When AlH3 in R-3c is calculated with DFT (PBEsol), the elastic constant C33 is 127.2 GPa, the elastic constant C44 is 59.59 GPa, the Poisson's ratio (Hill average) is 0.064, the longitudinal speed of sound in a polycrystal is 8.175 km/s, the transverse speed of sound in a polycrystal is 5.579 km/s and the elastic Debye temperature is 909.7 K.

We ran DFT (PBEsol) on Al3 P1 Sb2 in I-4m2, #119 and found that its elastic constant C33 is 89.99 GPa, its elastic constant C44 is 40.63 GPa, its Poisson's ratio (Hill average) is 0.278, its Vickers hardness (empirical estimate) is 4.906 GPa, its longitudinal speed of sound in a polycrystal is 5.292 km/s and its transverse speed of sound in a polycrystal is 2.935 km/s.

When titanium molybdenum aluminum carbide (TiMo3Al2C2) in P3m1, #156 is calculated with DFT (PBEsol), the elastic constant C33 is 328.1 GPa, the elastic constant C44 is 147.0 GPa, the Poisson's ratio (Hill average) is 0.227, the longitudinal speed of sound in a polycrystal is 7.429 km/s, the transverse speed of sound in a polycrystal is 4.415 km/s and the elastic Debye temperature is 617.6 K.

When xenotime-type LuPO4 is calculated with DFT (PBEsol), the elastic constant C33 is 381.8 GPa, the elastic constant C44 is 81.56 GPa, the Poisson's ratio (Hill average) is 0.301, the longitudinal speed of sound in a polycrystal is 6.231 km/s, the transverse speed of sound in a polycrystal is 3.325 km/s and the elastic Debye temperature is 490.6 K. Experimentally, LuPO4 (I41/amd) has a C33 of 382 GPa (Brillouin scattering), a C44 of 84.6 GPa (Brillouin scattering), a Poisson's ratio of 0.31 (Hill average of elastic constants measured by Brillouin scattering), a longitudinal speed of sound of 6.4 km/s (as a Hill average, from the elastic constants), a transverse speed of sound of 3.35 km/s (as a Hill average, from the elastic constants) and a Debye temperature of 495 K (as a Hill average, from the elastic constants).

We ran DFT (PBEsol) on magnesium zinc selenide (MgZnSe2) in R-3m, #166 (ε_biax = +1% in the (0001) plane) and found that its elastic constant C33 is 126.9 GPa, its elastic constant C44 is 27.69 GPa, its energy relative to the unstrained cell is 1.560 meV/atom, its mean in-plane stress, positive in tension is 1.400 GPa, its Poisson's ratio (Hill average) is 0.336 and its longitudinal speed of sound in a polycrystal is 4.419 km/s.

When InAlSb2 in R3m is calculated with DFT (PBEsol), the elastic constant C33 is 90.59 GPa, the elastic constant C44 is 21.61 GPa, the Poisson's ratio (Hill average) is 0.282, the Vickers hardness (empirical estimate) is 3.689 GPa, the longitudinal speed of sound in a polycrystal is 4.005 km/s and the transverse speed of sound in a polycrystal is 2.206 km/s.